Simulation summary

Task: estimate the HSE06 with spin–orbit coupling result for electrons in the conduction band of Lu3 O7 Ta1 (C222<sub>1</sub>, #20).
Answer: largest ratio of power factor to scattering time at 300 K 11 ×10¹⁰ W/(m K² s), largest ratio of power factor to scattering time at 600 K 23 ×10¹⁰ W/(m K² s) and largest ratio of power factor to scattering time at 900 K 27 ×10¹⁰ W/(m K² s)

Q: What does DFT (r2SCAN) give for Ga3 U1 (Pm-3m, #221)?
A: The computed bandgap is 0.00 eV.
Experiment gives it a band gap of 0 eV (a metal, no gap).

Task: estimate the r2SCAN+U result for Cu1 O6 Sn1 Te1 (C2/c, #15).
Answer: E above hull 78 meV atom⁻¹, calculated density 6.36 g/cm^3 and energy of formation including the spin-orbit interaction -1.251 eV per atom

Q: What does DFT (r2SCAN) give for Ca2 F8 Si1 (C2/m, #12) (at a temperature of 300 K)?
A: The phonon frequency below which 50% of the heat is carried for a grain size of 100 nm is 89 1/cm and the phonon frequency below which 90% of the heat is carried for a grain size of 100 nm is 256 1/cm.

Task: estimate the DFT (LDA) result for the (0001) surface of Sc2Te3 (R-3c) (6.6 Å film) (remark: doubtful: it includes the strain energy of another functional's geometry).
Answer: γ<sub>surf</sub> 0.81 J m⁻²

Task: estimate the DFT (r2SCAN) result for B1 O8 P1 Pb4 (P2<sub>1</sub>/c, #14).
Answer: number of 6s electrons per lead atom in filled states 1.8, centroid of the occupied Pb 6s PDOS (E<sub>VBM</sub> = 0) -5.43 eV, number of 6p electrons per lead atom in filled states 1.0, centroid of the occupied Pb 6p PDOS (E<sub>VBM</sub> = 0) -3.09 eV, number of 2p electrons per boron atom in filled states 1.0 and centroid of the occupied B 2p PDOS (E<sub>VBM</sub> = 0) -4.50 eV

Q: What does r2SCAN with spin–orbit coupling give for CsCuH2F8 (C2/m)?
A: The spin-splitting energy ΔE (VB) is 0.00 meV, the spin-splitting coefficient α<sub>VB</sub> is 0.00 eV Å, the spin-splitting energy ΔE (CB) is 0.00 meV and the coefficient α of the linear-in-k spin splitting in the conduction band is 0.00 eV Å.

Q: What does r2SCAN+U give for spinel CoRh<sub>2</sub>O<sub>4</sub>?
A: The CBM effective mass is 0.58 m_e.